Computed values

orthorhombic ScCuGe in Pnma | r²SCAN | mean Bader charge (Sc): 1.56 e | mean Bader charge (Cu): -0.33 e | mean Bader charge (Ge): -1.23 e
Eu2Co(BO3)2 in C2/m | r2SCAN+U | calculated band gap: 0.0 eV
LaZrPd2 in P4/mmm | GGA-PBEsol | formation energy: -0.7 eV per atom
tetragonal BaMgGa$_{3}$ in I$\bar{4}$m2 | r²SCAN | interband ε2 (0.5 eV): 34 | interband ε2 (0.75 eV): 30 | interband ε2 (1 eV): 27 | interband ε2 (1.25 eV): 23 | interband ε2 (1.5 eV): 23 | interband ε2 (2 eV): 24
orthorhombic TlMnCl$_{3}$ in Pnma | r2SCAN+U | mean Bader basin volume (Tl): 30.6 Å³ | mean Bader basin volume (Mn): 11.2 Å³ | mean Bader basin volume (Cl): 28.2 Å³
tetragonal HfAu in P4/nmm | optB86b-vdW | density of Hf d states at the Fermi level: 0.62 per eV per Hf atom
orthorhombic BaMnO$_{4}$ in P2$_{1}$2$_{1}$2$_{1}$ | r2SCAN+U | quadrupole coupling size (Mn): 70.1 MHz | highest NQR line (Mn): 20.7 MHz
Rh in Fm-3m | revTPSS | elastic constant C33: 473 GPa | elastic constant C44: 216 GPa | elastic constant C66: 216 GPa; vs expt.: C44 = 184 GPa (single crystal)
rhombohedral SrY$_{2}$Pt$_{9}$ in R$\bar{3}$m | r²SCAN | absorption of a small sphere in water (400 to 700 nm): 15 μm²/μm³ | absorption of a small sphere in water (700 to 1350 nm): 4.5 μm²/μm³
trigonal Cs$_{2}$PdPoO$_{6}$ in P$\bar{3}$m1 | r²SCAN | volume: 20 Å³ per atom
triclinic C$_{11}$H$_{8}$ClN$_{3}$O in P$\bar{1}$ | r2SCAN+rVV10 | formation energy: -0.1 eV per atom
rhombohedral La$_{2}$ZnPdO$_{6}$ in R$\bar{3}$ | r2SCAN with spin–orbit coupling | r2SCAN gap with the coupling: 1.80 eV
cubic TiN(100) on rhombohedral RbLaSe$_{2}$(10$\bar{1}$4) | r2SCAN+rVV10 with HSE06 band edges (remark: this method failed a lab check: a barrier's change between two metals on one substrate) | electron barrier: 0.659 eV | hole barrier: 2.21 eV
(Zn$_{0.375}$Mg$_{0.625}$)$_{2}$PN$_{3}$ in Cmc2$_{1}$, disordered solid solution | HSE06 | calculated band gap with spin-orbit coupling: 4.66 eV | least direct gap at the points calculated: 5.65 eV | calculated gap bowing: 0.46 eV
IF3 in Cmc21 | rVV10 (remark: doubtful: the cell's symmetry or starting geometry may have kept it from a lower structure) | calculated smallest direct gap: 1.584 eV
orthorhombic ordered ScIn$_{0.5}$Ga$_{0.5}$ in Pmma | r²SCAN | quadrupole coupling size (Ga): 6.29 MHz | highest NQR line (Ga): 3.35 MHz
rhombohedral PtCoO$_{2}$(01$\bar{1}$2)/hexagonal PdTe(10$\bar{1}$0) junction | r2SCAN+rVV10 | work of separation: 1.02 J/m² | shortest distance across: 2.49 Å | contact potential: 0.03 eV
rhombohedral In$_{5}$GaAlP$_{7}$ in R3m, +2.4% equibiaxial strain in (0001), other strain components zero | r²SCAN | hole mass (harmonic mean over directions): 0.205 m_e | energy relative to the unstrained cell: 14.66 meV/atom | mean in-plane stress, positive in tension: 3.844 GPa
CaCu3HfTc3O12 in P1 | r2SCAN+U | magnetic moment: 0.0 μB per atom
Ba3ScRhO6 in R-3c, at 600 K | r²SCAN | lattice thermal conductivity (a): 2.3 W/(m K) | lattice thermal conductivity (b): 2.3 W/(m K) | lattice thermal conductivity (c): 4.7 W/(m K)
tetragonal HfFeNiSi$_{2}$ in I$\bar{4}$m2, uniaxial strain ε = -0.8% along [001] | GGA-PBEsol | lowest optical phonon at the zone centre (negative if imaginary): 137.7 cm⁻¹
tolbachite (CuCl$_{2}$) in C2/m | revPBE+D3 | spin moment of Cu: 0.48 μB; vs expt.: ordered moment = 0.5 μB (for Cu, at 2 K, by neutron diffraction, on a powder)
monoclinic Ba$_{6}$TeSe$_{3}$S$_{2}$ in C2/m | r2SCAN+rVV10 | hole mass (along b): 0.40 m_e | hole mass (along c): 0.71 m_e | hole mass (normal to the bc plane): 5.9 m_e
K2PtTe2 in Immm | r2SCAN+rVV10 | hole mass (along c): 0.79 m_e | hole mass (along a): 0.91 m_e | hole mass (along b): 0.91 m_e
P63/mmc CuScO2(11-20) on P-31m BaSb2O6(10-12) | r2SCAN+rVV10 | work of separation: 1.46 J/m² | shortest distance across: 1.94 Å | interface dipole: -0.341 eV
cubic perovskite BaRuO$_{3}$ in Pm$\bar{3}$m | r²SCAN | magnetisation: 0.40 T | spin polarisation at Fermi level: -58 %; vs expt.: saturation moment per atom = 0.16 μB (3C cubic perovskite)
CoAlGe in P4/nmm | GGA-PBEsol | bulk modulus: 135 GPa
rhombohedral KBa$_{2}$IO$_{6}$ in R$\bar{3}$ | r²SCAN | calculated least direct gap: 3.91 eV | calculated band gap with spin-orbit coupling: 3.72 eV
V3GeS8 in Immm | GGA-PBEsol | formation energy: -0.6 eV per atom
monoclinic AgCuBi in C2/m | r2SCAN+SOC | volume: 22 Å³ per atom
Cd6HfO8 in Fm-3m | HSE06 | lowest optical phonon at the zone centre (negative if imaginary): 53.27 cm⁻¹
KYP4O12 in P21 | r²SCAN (remark: signs depend on the cell's orientation) | ions' part of the Pockels coefficient (r43): -0.59 pm/V | ions' part of the Pockels coefficient (r32): -0.46 pm/V | ions' part of the Pockels coefficient (r22): -0.55 pm/V | ions' part of the Pockels coefficient (r41): 0.11 pm/V | ions' part of the Pockels coefficient (r12): -0.10 pm/V | ions' part of the Pockels coefficient (r52): 0.06 pm/V